DFT results

## ScHfN2 in P63/mmc
r2SCAN+rVV10 results
remark: the magnetic order is undecided
magnetic moment: 0.05 Bohr magnetons per atom

## CoGeMnRh in F-43m
PBEsol results
magnetic moment: 1.25 Bohr magnetons per atom
experiment: saturation moment per atom = 1.225 μB (LiMgPdSn-type (Y-type) cubic Heusler, 5 K, vibrating sample magnetometry up to 50 kOe)

## CrCsCuF6 in Imma
r2SCAN+U results
magnetic moment: 0.00 Bohr magnetons per atom

## Ni2In-type MnNiSi, at 1.5 GPa
PBEsol results
magnetic moment: 0.77 Bohr magnetons per atom
experiment: MnNiSi (Pnma) at ambient pressure: saturation moment per atom = 0.8733 μB (saturation magnetization)